crystal, symmetry, system, functional, V/N [Å³/atom], measured
In2 N4 Sc1 Y1, "R-3m, No. 166", -, r2SCAN, 12.8, -
Mn2 Se4 Zn1, "Fd-3m, No. 227", -, r2SCAN, 21.6, -
rock-salt barium selenide, "Fm-3m, No. 225", -0.5% biaxial strain in the (001) plane, r2SCAN+D4, 36.1, unstrained BaSe (Fm-3m): volume 35.94 Å³/atom (diffraction)
LiZnPO4, Pnma, -, r2SCAN, 10.1, LiZnPO4 (Cc): volume 11.97 Å³/atom (diffraction)
α-copper(I) tetrabromoaluminate, -, -, PBE, 31.6, "volume 29.04 Å³/atom (293 K, diffraction)"
As2 Np3 Pd2 Te1, "R-3m, No. 166", -, PBE, 23.4, -
AuCd-type MoPt, -, -, PBE, 15.5, -
B2 YAg, -, -, PBEsol, 23.0, volume 23.70 Å³/atom (diffraction)
SrCdOsO5, C2/c, -, r2SCAN, 13.6, -
rock-salt LiCl, Fm-3m, -, PBE+D4, 16.6, volume 17.00 Å³/atom (diffraction)
EuGa2Te4, Cccm, -, r2SCAN, 32.9, -
Br1 Cl1 Dy2 O2, "P4/nmm, No. 129", -, PBE, 20.3, -